In the lab, Fe3S4 (Fd-3m) shows a saturation moment per atom of 0.5343 μB (powder, 5 K, magnetometry). With r²SCAN, we obtain for triiron tetrasulfide (#2) a magnetisation μ0M of 0.34 T and a P(EF) of -21 %.
Calculations on AmAlO3 (#140) with r²SCAN yield a magnetisation μ0M of 1.33 T and a P(EF) of 100 %.
With r²SCAN, we obtain for Ni3In2Te2 (R-3m) a magnetisation μ0M of 0.029 T and a P(EF) of -8 %.
Calculations on MoVNb6 (#139) with r²SCAN yield a magnetisation μ0M of 0.15 T and a P(EF) of -23 %.